Simulation summary

Calculations on Nb₂Te₂Se (C2/m) with DFT (LDA) yield a bulk elastic modulus of 87 GPa. With DFT-r2SCAN, we obtain for LiNH₂SO₃ (Pca2₁) an elastic stiffness C44 of 15.5 GPa, an elastic stiffness C55 of 9.4 GPa and an elastic stiffness C66 of 8.6 GPa. With r²SCAN+U and HSE06, we obtain for Na3Mn2SbO6 (C2/m) a static dielectric constant ε_0 of 10.2. Calculations on Sb₅Se₂ (I4/mmm) with r²SCAN+D3(BJ) yield a ΔH_f of 0.18 eV atom⁻¹. With r²SCAN+U, we obtain for TlFeCr₂O₈ (C2/m) a Cr–O nearest-neighbor distance of 1.60 Å, a Fe–O nearest-neighbor distance of 1.98 Å and a Tl–O nearest-neighbor distance of 2.85 Å. Calculations on the interface of Cd₀.₃₁₂₅Mg₀.₆₈₇₅S with Al₀.₄₃₇₅Ga₀.₅₆₂₅As on a (110) Ge substrate with HSE06+SOC (remark: this method failed a lab check: barrier for electrons) yield a barrier height for electrons going from the first layer to the second layer of 0.382 eV. With r²SCAN+rVV10, we obtain for InGaAs2 (Pmn21) a net spin moment of 0.00 μB per atom. With r²SCAN+rVV10, we obtain for PbS (Pnma) (at T = 300 K) a cutoff frequency for 50% of the phonon heat transport in 100 nm grains of 47 cm^-1 and a cutoff frequency for 90% of the phonon heat transport in 100 nm grains of 173 cm^-1. Calculations on M'-LuTaO₄ with DFT-PBEsol yield a softest optical mode frequency at q = 0 (negative if unstable) of 99.42 cm^-1, a relative permittivity ε_r (electronic contribution, averaged over directions) of 4.807 and a polarization-averaged long-wavelength refractive index of 2.192. In experiments on it, the electronic permittivity is 4.18 (M'-type fergusonite, P2/a, ceramic, 300 K, infrared reflectivity fit). With DFT-r2SCAN, we obtain for Ca₂Ir₃Si₅ (C2/c) a per-atom electron population of the occupied Ir(5d) states of 8.2, an occupied Ir 5d band center relative to the Fermi level of -3.62 eV, a per-atom electron population of the occupied Si(3p) states of 2.9 and an occupied Si 3p band center relative to the Fermi level of -4.14 eV. Calculations on electrons in Rb2PbO3 (Cmc21) with HSE06+SOC yield a maximum PF/τ at 300 K of 2.9 ×10¹⁰ W/(m K² s), a maximum PF/τ at 600 K of 7.8 ×10¹⁰ W/(m K² s) and a maximum PF/τ at 900 K of 14 ×10¹⁰ W/(m K² s). With HSE06+SOC, we obtain for electrons in In₆WO₁₂ (R3̄) a maximum PF/τ at 300 K of 2.2 ×10¹⁰ W/(m K² s), a maximum PF/τ at 600 K of 6.0 ×10¹⁰ W/(m K² s) and a maximum PF/τ at 900 K of 10 ×10¹⁰ W/(m K² s).